DFT results

At the r²SCAN level, tetragonal TbNi₉In₂ in P4/mbm shows a net moment without 4f moments of 0.00 μB per formula unit.
According to r²SCAN, orthorhombic YPd₅Ga₂ in Immm has a mean interband ε2 from 800 to 2500 nm of 34.
At the r²SCAN level, Y3Ir2Ge2 in Pbcm shows a states at Fermi level with spin-orbit coupling of 0.52 per eV per atom.
At the r2SCAN with spin–orbit coupling level, positive charge carriers (holes) in hexagonal Sr₄Ta₂O₉ in P6₃/m (remark: The holes are so heavy that they may hop rather than move in bands, which the calculation assumes) shows a Seebeck coefficient at 300 K (doping 1e+18 per cm³) of 756 μV/K, a Seebeck coefficient at 300 K (doping 1e+19 per cm³) of 558 μV/K, a Seebeck coefficient at 300 K (doping 1e+20 per cm³) of 359 μV/K and a Seebeck coefficient at 300 K (doping 1e+21 per cm³) of 161 μV/K.
According to r²SCAN, monoclinic Cu₃SnSeS₃ in Cm has a states at the Fermi level per eV per atom of its element (Cu 3d) of 0.59, a states at the Fermi level per eV per atom of its element (Sn 5s) of 0.012, a states at the Fermi level per eV per atom of its element (Sn 5p) of 0.045, a states at the Fermi level per eV per atom of its element (Se 4p) of 0.65 and a states at the Fermi level per eV per atom of its element (S 3p) of 0.45.
According to DD-r2SCANH with spin-orbit coupling, rhombohedral BaTiO3 in R3m has a calculated band gap of 4.47 eV. Experiment gives BaTiO3 (P4mm) a band gap of 3.3 eV (n-type).
At the PBEsol, at 300 K with vibrations, on the crystal relaxed again in that level, andradite (Ca₃Fe₂Si₃O₁₂) shows a volume of 11.1 Å³/atom. Measurements on it find a volume of 10.97 Å³/atom (293 K, diffraction).
According to r2SCAN+rVV10, triclinic C₁₃H₁₅NO₅S in P1̄ has an energy above hull of 257 meV/atom, a cohesive energy of 4.77 eV/atom and a density of 1.53 g/cm³.
At the r2SCAN shifted to the HSE06 gap level, orthorhombic La₄O₄S₃ in Amm2 shows an onset of direct absorption at 1 per μm of 3.64 eV, a calculated onset above band gap of 0.25 eV, an onset of direct absorption at 10 per μm of 3.76 eV, a direct absorption at 589 nm of 0.00 per μm and an efficiency of an ideal solar cell 0.5 μm thick by direct absorption of 0.8 %.
According to r2SCAN with HSE06 band edges, Zn on Mg's site in MgCN2 in R-3m has a unpaired electrons (charge 0) of 0.00, a unpaired electrons (charge -1) of 1 and a unpaired electrons (charge -2) of 0.00.
At the r²SCAN level, Ta2Ni on InGaP2(110) shows an interface energy of 0.48 J/m².
At the r²SCAN level, LiCa3OsO6 in R-3c shows a mean Bader charge (Li) of 0.90 e, a mean Bader charge (Ca) of 1.58 e, a mean Bader charge (Os) of 2.23 e and a mean Bader charge (O) of -1.31 e.
At the r²SCAN level, tetragonal Cu₂GaBSe₄ in I4̄ shows an elastic constant (C11) of 117 GPa, an elastic constant (C12) of 60.7 GPa, an elastic constant (C13) of 65.0 GPa, an elastic constant (C33) of 117 GPa, an elastic constant (C44) of 53.0 GPa and an elastic constant (C66) of 53.0 GPa.
According to r²SCAN, LaWN3 in R3m has a volume of 13.1 Å³/atom.
At the r²SCAN level, tetragonal ScTiCu₄Al₂ in I4₁/amd shows a plasma frequency of 4.22 eV, a rms Fermi velocity of 5.96 ×10⁵ m/s, a resistivity times mean free path of 17.2 ×10⁻¹⁶ Ω m², a lowest plasma frequency of 4.12 eV, a highest plasma frequency of 4.27 eV and a resistivity times mean free path along best axis of 16.6 ×10⁻¹⁶ Ω m².
At the r²SCAN level, hexagonal Sc₃CoIn in P6₃/mmc (uniaxial [11̄00] strain of -2.4%, laterally clamped) shows a mean distance to the nearest neighbour of 2.587 Å, a shortest distance from Co to its first shell of neighbours of 2.431 Å and a longest distance from Co to its first shell of neighbours of 2.547 Å.